First-principles data

When Ge₂SiSn₃ in P3m1 is calculated with r2SCAN, the volume is 28.2 Å³ per atom.

We ran r2SCAN on GePd₃Sr₂ in R3̄m and found that its volume is 20.3 Å³ per atom.

We ran PET-MAD-S 1.6 (machine-learned potential) on C₆NbTi₅ in P3̄m1 (+1.5% [0001] uniaxial strain) and found that its volume is 10.5 Å³ per atom.

When AsYb in Fm3̄m is calculated with HSE06, the volume is 25.4 Å³ per atom. Experiment gives AsYb (Fm-3m) a volume of 23.12 Å³/atom (diffraction).

When PtTi in P2₁/m is calculated with r2SCAN, the volume is 15.5 Å³ per atom. In the lab, PtTi (Pm-3m) shows a volume of 16.26 Å³/atom (diffraction).

We ran BLYP on CInTi₂ MAX phase and found that its volume is 15.8 Å³ per atom.

We ran r²SCAN+rVV10 on PdS₄Sn in P2/m and found that its volume is 21.4 Å³ per atom.

When Ca₄O₅Pb in I4 is calculated with PBEsol, the volume is 14.4 Å³ per atom.

When Co₂VZn in P4/mmm is calculated with LDA, the volume is 11.0 Å³ per atom.

When AsP₄Sn₅ in Immm is calculated with r2SCAN, the volume is 21.9 Å³ per atom.

When AlCuNi₂ in I4/mmm ((001)-plane biaxial strain: -1%) is calculated with r2SCAN, the volume is 11.2 Å³ per atom.

We ran r²SCAN+rVV10 on Ge₅SnTe₇ in Cmc2₁ and found that its volume is 27.9 Å³ per atom.